Computed values

We ran PBE+D3(BJ) on a 2D slab of BiSbSTe2 (R3m) (2L) and found that its energy of cleavage is 0.53 J/m².
We ran r²SCAN's bands fitted to HSE06's (with spin-orbit coupling) on Ba2AsI (R-3m) and found that its energy gap E_g of the band structure used, at the HSE06+SOC level is 1.76 eV.
We ran r²SCAN on K2Mn3CuP3 (P4/nmm) and found that its maximum local magnetic moment is 3.83 μB and its saturation magnetisation μ_0M_s is 0.00 T.
When CsCu3Cd2S4 (I-4m2) is calculated with HSE, the net spin moment is 0.00 μB/atom.
When TiWCuAl (F-43m) is calculated with r²SCAN, the ρ(300 K) is 73.4 micro-ohm cm.
When K3Lu(PO4)2 (P-3m1) is calculated with HSE06, on the structure from r²SCAN, the ε_∞ (HSE06) is 2.55.
When LaSnPb2 (P4/mmm) is calculated with WC, the bulk modulus is 57 GPa.
When Ca2ScAsO6 (C2/m) is calculated with r²SCAN, the electronic dielectric constant is 4.00, the frequency of the lowest Γ-point optical mode is 69 cm^-1, the maximum zone-center phonon frequency with LO-TO splitting is 805 cm^-1 and the mean infrared-active phonon frequency is 205 cm^-1.
We ran r²SCAN+rVV10 on PbTi2SnO6 (P-1) and found that its net spin moment is 0.00 μB/atom.
As measured, PH4Cl (phase not stated) has a formation enthalpy of -145.2 kJ/mol, or -0.2508 eV/atom (298.15 K). We ran vdW-DF2 on PH4Cl (F-43m) and found that its E_f is -0.25 eV per atom.
We ran r²SCAN+U on Na2Li3Mn3O8 (P-4) and found that its density ρ is 3.51 g cm⁻³ and its ΔE vs. competing phases is 239 meV per atom.
In the lab, Sr2CuF6 (Cmce) shows a volume of 14.88 Å³/atom (diffraction). We ran GGA-PBEsol on Sr2CuF6 (Cmce) and found that its volume per atom is 14.7 Å^3/atom.
Experiment gives InTeI (P21/c) a volume of 38.96 Å³/atom (diffraction). When InTeI (P21/c) is calculated with optB86b-vdW, the volume per atom is 38.7 Å^3/atom.
When NaSrP (P4/nmm) is calculated with r²SCAN, the E_f is -0.96 eV per atom.
We ran PBEsol, with HSE06's band energies on KSmTe2 (R-3m) (carriers: both) and found that its electron mobility μ_e along the most favorable axis, from full electron–phonon matrix elements is 54 cm²/Vs, its electron mobility perpendicular to the c axis in a tetragonal, trigonal or hexagonal crystal is 54 cm²/Vs, its μ_e ∥ c in a uniaxial crystal is 48 cm²/Vs, its n-type weighted mobility μ_n(m_d*/m_0)^(3/2) is 74 cm²/Vs, its electron momentum relaxation time is 15 fs and its magnitude of the thermoelectric power α for electron doping of 10¹⁸ cm⁻³ within that model is 500 uV/K.
We ran G0W0@r²SCAN on Tc5ZnGa3Si6 (P1) (gap: G0W0, wavelength: 589, thickness: 500) and found that its calculated G₀W₀ quasiparticle gap to which the spectrum is aligned is 0.54 eV.